DFT results

| crystal | symmetry | case | lab value | theory | remark | result |
|---|---|---|---|---|---|---|
| CoHfSi | Pnma, No. 62 | dilute Fe impurity | - | r2SCAN | it replaces Co | dissolution energy at saturation 0.19 eV; solute misfit volume 0.6 Å³ per solute atom; magnetic moment m of the solute 1.5 Bohr magnetons |
| Bi2Li3Tb | P-3m1, No. 164 | valence-band holes | - | HSE06 | - | maximum power factor per unit relaxation time (PF/τ) at 300 K 3.7 ×10¹⁰ W/(m K² s); maximum power factor per unit relaxation time (PF/τ) at 600 K 13 ×10¹⁰ W/(m K² s); maximum power factor per unit relaxation time (PF/τ) at 900 K 26 ×10¹⁰ W/(m K² s) |
| NiPt | Pmma, No. 51 | - | Ni0.5Pt0.5 (alloy, Fm-3m): ordered moment = 0.28 μB (for Ni, magnetic diffuse neutron scattering), ordered moment = 0.17 μB (for Pt, magnetic diffuse neutron scattering) | r2SCAN | - | site-projected magnetic moment of Ni 1.00 Bohr magnetons; site-projected magnetic moment of Pt 0.43 Bohr magnetons |
| C18H8O2S2 | P21/c, No. 14 | - | - | r2SCAN+rVV10 | - | hull distance 233 meV per atom; cohesion energy 5.67 eV/atom; crystallographic density Dx 1.73 g/cm³ |
| Cd3HgS4 | Pmn21, No. 31 | - | - | r2SCAN with spin–orbit coupling | - | r2SCAN band gap with spin-orbit coupling 1.18 eV |
| AlSb | F-43m | interstitial Sb | - | HSE06 | - | full width at half maximum of the emission band at 300 K for hole capture at charge -1 0.21 eV |
| C30H34O2 | P-1 | - | - | r2SCAN+rVV10 | - | G 5.9 GPa; elastic modulus (E) 15.1 GPa; negative ratio of transverse to axial strain 0.29; crystallographic density Dx 1.27 g/cm³; bulk modulus −V(∂P/∂V) 11.6 GPa; AU 3.1 |
| Tc2Fe3Al4 | P-3m1 | - | - | r2SCAN | - | maximum local magnetic moment 2.75 Bohr magnetons; spontaneous magnetization 0.35 T; abs((N_↑ − N_↓)/(N_↑ + N_↓)) at EF 6 %; lowest energy among non-FM spin configurations, referenced to FM -36 meV per magnetic atom |
| CoPd3O6 | Cmmm | - | - | r2SCAN+U shifted to the HSE06 gap | - | theoretical onset–gap separation (E_onset − E_gap) 0.13 eV; E_onset (direct absorption, α = 10/μm) 1.88 eV; optical absorption coefficient for vertical transitions at a wavelength of 589 nm 12 per μm; ideal solar cell efficiency η (thickness L = 0.5 μm, direct absorption) 28.9 % |
| SmN (samarium nitride) | Fm-3m, No. 225 | valence-band holes | - | HSE06 | - | thermopower at 900 K for a doping level of 1e+18 cm⁻³ 3 μV K⁻¹; thermopower at 900 K for a doping level of 1e+19 cm⁻³ 446 μV K⁻¹; thermopower at 900 K for a doping level of 1e+20 cm⁻³ 315 μV K⁻¹; thermopower at 900 K for a doping level of 1e+21 cm⁻³ 168 μV K⁻¹ |
| AgCu2Al | Ama2 | on the lattice of AgCu2Sn | - | r2SCAN | - | total EPC strength λ 0.661; electronic mean free path ℓ at 300 K 7.426 nm |
| Ti2Zr3S4Se6 | P3m1 | - | - | rVV10 | - | formation enthalpy -1.34 eV/atom |
| Mn2O4Sr2Te | Pnma, No. 62 | - | - | r2SCAN | - | m*_DOS (electrons) 2.9 m0; effective density of states for electrons at T = 300 K 1.2e+20 cm⁻³; spacing of the two lowest conduction bands in the spin channel of the CBM 0.16 eV; hole mass 0.73 m0; effective hole mass for density of states calculations 2.0 m0; valence-band effective DOS at 300 K 7e+19 cm⁻³ |
| epsilon-dititanium nitride | P42/mnm, No. 136 | dilute Si impurity | - | r2SCAN | it replaces N; with a chemical potential of -4.37 eV for the replaced atom | solution enthalpy referenced to the pure solute element 1.00 eV |
| C13H17ClN2O | P-1, No. 2 | - | - | r2SCAN+rVV10 | - | bulk modulus B 13 GPa |
| Mg2MnNbO6 | P1, No. 1 | - | - | r2SCAN+U shifted to the HSE06 gap | - | E_onset (direct absorption, α = 1/μm) 2.92 eV; theoretical onset–gap separation (E_onset − E_gap) 0.03 eV; E_onset (direct absorption, α = 10/μm) 3.16 eV; optical absorption coefficient for vertical transitions at a wavelength of 589 nm 0.00 per μm; ideal solar cell efficiency η (thickness L = 0.5 μm, direct absorption) 3.8 % |
| AgAlBa2Zn2 | Ibam, No. 72 | - | - | r2SCAN | - | 3p-projected electron count per Al site in the occupied bands 3.2; normalized first moment of the occupied Al 3p projected density of states about EF -2.31 eV |
| AgIrO8S2 | C2/m, No. 12 | N substitutional on O, on the 8j site with fractional coordinates 0.02, 0.26, 0.29 | - | r2SCAN with HSE06 band edges | - | charge-state transition level (+/0) referenced to the VBM 0.52 eV; donor ionization energy (+/0) 3.11 eV; acceptor ionization energy (0/-) 1.83 eV; charge-state transition level (0/-) under the CBM 1.80 eV |
| Au5Co | Cmmm, No. 65 | - | - | HSE06 | not the ground state | lowest optical phonon frequency at Γ (imaginary shown as negative) 52.03 1/cm |
| AsGa2InP2 | Pmm2, No. 25 | - | - | r2SCAN | - | orientationally averaged effective hole mass (harmonic average) 0.181 m0 |
| MoTe2 (molybdenum ditelluride) | R-3m, No. 166 | temperature: 300 | MoTe2 (P63/mmc): thermal conductivity = 19 W/(m K) (single crystal, in the basal plane, 300 K, beam-offset TDTR) | Boltzmann equation in r2SCAN+rVV10 | - | directionally averaged lattice thermal conductivity κL at 300 K from the r2SCAN phonon BTE 17.77 W/(m K); smallest principal value of the lattice thermal conductivity tensor at 300 K from the Boltzmann transport equation with r²SCAN 1.20 W/(m K); ratio of maximum to minimum directional lattice thermal conductivity at 300 K from the Boltzmann transport equation with the r2SCAN functional 21.71; mean ratio of phonon line width to phonon frequency at 300 K (DFT-BTE, r2SCAN) 0.40 %; coherence fraction κC/(κP + κC) at 300 K from r2SCAN BTE calculations 0.16 % |
| B6MoZr2 | P6/mmm, No. 191 | (10-10) slab, 18.6 Å thick film | - | SG4 | doubtful: it includes the strain energy of another functional's geometry | surface formation energy 3.08 J/m² |
| Cr2GaC (chromium gallium carbide) | P63/mmc, No. 194 | - | - | r2SCAN with spin–orbit coupling | - | local orbital moment on Cr for spin quantisation along the a axis -0.013 Bohr magnetons |
| LiSe2Zr | P-3m1, No. 164 | - | - | r2SCAN | - | G 38.3 GPa; elastic modulus (E) 93.5 GPa; negative ratio of transverse to axial strain 0.22; crystallographic density Dx 5.26 g/cm³; bulk modulus −V(∂P/∂V) 55.5 GPa; AU 0.25 |